DFT results

Calculations on ErGa$_4$ [Cmmm] with DFT-r2SCAN yield a volumetric mass density of 8.00 g cm⁻³, a ΔE vs. competing phases of 60 meV per atom and a DOS(E$_F$) of 0.29 per eV per atom. With r²SCAN+rVV10, we obtain for Mn2GeTe3 [R-3m] a volumetric mass density of 6.29 g cm⁻³, a ΔE vs. competing phases of 46 meV per atom and a cohesive energy (E$_{coh}$) of 3.44 eV/atom. Experimentally, ZrSiTe (P4/nmm) has a density of 6.309 g/cm³ (tetragonal, X-ray density from lattice parameters) and a = 3.7, c = 9.51 Å. Calculations on ZrSiTe [P4/nmm] with DFT-PBEsol yield a volumetric mass density of 6.557 g cm⁻³, an average nearest-neighbor distance of 2.770 Å, an a-axis lattice constant of 3.694 Å, a unit cell dimension c of 9.164 Å and a mean Te-site bond distance (CN = 5) of 3.032 Å. With r²SCAN+rVV10, we obtain for KICl$_4$ [I4/mcm] a volumetric mass density of 2.78 g cm⁻³, a ΔE vs. competing phases of -55 meV per atom and a cohesive energy (E$_{coh}$) of 2.32 eV/atom.